Calculated properties

| formula | symmetry | case | theory | remark | result | measured |
|---|---|---|---|---|---|---|
| tetragonal cadmium gallium selenide (CdGa<sub>2</sub>Se<sub>4</sub>) | No. 82 | lattice fixed to that of CdGa<sub>2</sub>S<sub>4</sub> | LDA | - | hole mass (harmonic mean over directions) 0.211 m_e | - |
| cubic NiNbSi | No. 216 | - | optB88-vdW | - | calculated band gap 0.00 eV | - |
| trigonal Co<sub>5</sub>Y | No. 164 | - | r2SCAN | - | volume 14.5 Å³ per atom | Co5Y (P6/mmm): volume = 14.02 Å³/atom (diffraction) |
| tetragonal Al<sub>2</sub>AcLaO<sub>6</sub> | No. 123 | temperature: 300, grain: 20 | Boltzmann equation in r2SCAN | - | mean lattice thermal conductivity at 300 K by the Boltzmann equation in r2SCAN 11.89 W/(m K); lattice thermal conductivity in its worst direction at 300 K by the Boltzmann equation in r2SCAN 10.26 W/(m K); ratio of the best direction's lattice thermal conductivity to the worst's at 300 K by the Boltzmann equation in r2SCAN 1.24; mean width of the phonons, as a share of their frequency, at 300 K by the Boltzmann equation in r2SCAN 1.9 %; share of the lattice thermal conductivity that is tunnelling between modes at 300 K by the Boltzmann equation in r2SCAN 6 %; lattice thermal conductivity in r2SCAN at 300 K in grains of 20 nm 7.1 W/(m K) | - |
| monoclinic AuTeI | No. 14 | - | HSE06 | - | calculated least direct gap 1.21 eV | optical gap = 0.9 eV (approximate value, spectral reflectance) |
| zircon-type hafnium silicate | - | - | PBE0 | - | calculated band gap 8.01 eV | HfSiO4 (amorphous): band gap = 6.0 eV |
| indium monotelluride (InTe) | - | sheet, parallel bilayer, Te-on-Te stacking | PBEsol+D3 | - | electron affinity 3.90 eV | - |
| monoclinic ScMgTlS<sub>3</sub> | No. 10 | - | r2SCAN+rVV10 | - | density 4.83 g/cm³; cohesive energy 4.53 eV/atom | - |
| cubic potassium hexafluorocobaltate(III) (K<sub>3</sub>CoF<sub>6</sub>) | No. 225 | - | HSE06 | - | calculated band gap 5.53 eV | - |
| PbCdO2 | P3121 | - | HSE06 | - | calculated band gap 2.08 eV | - |
| tetragonal ScInN<sub>2</sub> | No. 115 | - | PBEsol | - | volume 14.8 Å³ per atom | - |
| cubic Bi<sub>4</sub>Cu<sub>3</sub>La<sub>3</sub> | No. 220 | - | r2SCAN+rVV10 | - | volume 25.2 Å³ per atom | - |
| hexagonal CdK<sub>6</sub>O<sub>4</sub> | No. 186 | - | HSE06 | - | calculated band gap 3.02 eV | - |
| triclinic BaSeS | No. 2 | - | HSE06 | - | calculated band gap 1.64 eV | - |
| monoclinic SnGa<sub>2</sub>Br<sub>8</sub> | No. 12 | - | rev-vdW-DF2 | - | density 3.97 g/cm³; energy above competing phases 14 meV/atom | - |
| tetragonal As2 Eu1 Pt2 | No. 129 | - | r2SCAN | - | density 11.75 g/cm³; energy above competing phases 70 meV/atom; cohesive energy 4.74 eV/atom; states at Fermi level 0.73 per eV per atom | - |
| L12 YPd3 | Pm-3m | - | r2SCAN | - | shear modulus 58 GPa; Young's modulus 153 GPa | - |
| trigonal AuYSiH | No. 164 | - | r2SCAN | - | energy of formation -0.70 eV per atom | - |
| rhombohedral La<sub>2</sub>Ca<sub>2</sub>C | No. 166 | - | r2SCAN+rVV10 | - | density 3.73 g/cm³; cohesive energy 4.23 eV/atom; states at Fermi level 0.83 per eV per atom | - |
| tetragonal NiCo<sub>2</sub>Nb | No. 123 | - | r2SCAN | - | net moment 0.22 μB per atom | - |
| monoclinic Cs<sub>5</sub>N<sub>3</sub>Se<sub>2</sub> | No. 15 | - | r2SCAN | - | density 3.98 g/cm³; cohesive energy 3.10 eV/atom | - |
| hexagonal Mo<sub>2</sub>Ti<sub>3</sub>Si<sub>3</sub>C | No. 193 | - | r2SCAN, quasi-harmonic to first order | - | mean linear thermal expansion at 300 K by r2SCAN 6.7 10⁻⁶/K; mean linear thermal expansion from 300 to 1000 K by r2SCAN 7.6 10⁻⁶/K; mean Grüneisen parameter at 300 K by r2SCAN 1.55; thermal pressure coefficient at 300 K by r2SCAN 4.00 MPa/K; thermal expansion along a at 300 K by r2SCAN 5.0 10⁻⁶/K; thermal expansion along b at 300 K by r2SCAN 5.0 10⁻⁶/K | - |
| hexagonal Al<sub>2</sub>Ba<sub>2</sub>GeSi | No. 187 | - | r2SCAN with the coupling to phonons | - | Sommerfeld coefficient γ in r2SCAN 15.86 mJ/(mol K²) | - |
| orthorhombic Cs3 Se4 Ta1 | No. 62 | - | HSE06 | - | calculated band gap 3.33 eV | - |
| LaGaGeI | R-3m | - | r2SCAN+D4 | - | volume 30.1 Å³ per atom | - |
| K3NaOs2O9 | P63/mmc | - | r2SCAN | - | density 4.99 g/cm³; energy above competing phases -21 meV/atom; cohesive energy 4.57 eV/atom; states at Fermi level 0.23 per eV per atom | - |
| δ-Al<sub>3</sub>Ni<sub>2</sub> | No. 164 | - | PBE | - | density 4.74 g/cm³; energy above competing phases -21 meV/atom; cohesive energy 4.57 eV/atom; states at Fermi level 0.27 per eV per atom | density = 4.787 g/cm³ (X-ray) |
| rhombohedral Sr<sub>3</sub>AsP | No. 148 | - | optB88-vdW | - | net moment 0.00 μB per atom | - |
| rhombohedral GeSb<sub>2</sub>Se<sub>2</sub>Te<sub>2</sub> | No. 166 | (10-11) surface plane, film thickness 3.5 Å | PBEsol | - | work function 4.79 eV | - |
| hexagonal manganese(III) fluoride (MnF<sub>3</sub>) | No. 175 | - | r2SCAN+U | - | largest atomic moment 3.31 μB; magnetisation 0.75 T; lead of parallel spins over the best other order 13 meV per magnetic atom | MnF3 (monoclinic, C2/c): ordered moment = 4 μB (for Mn, neutron diffraction) |
| α-lithium aluminate | - | (11-20) in-plane biaxial strain of +1.6%, no out-of-plane cell relaxation | PBE | doubtful | hole mass (harmonic mean over directions) 1.732 m_e | - |
| tetragonal TiSiC<sub>2</sub> | No. 115 | - | revPBE | - | hole mass (harmonic mean over directions) 1.227 m_e | - |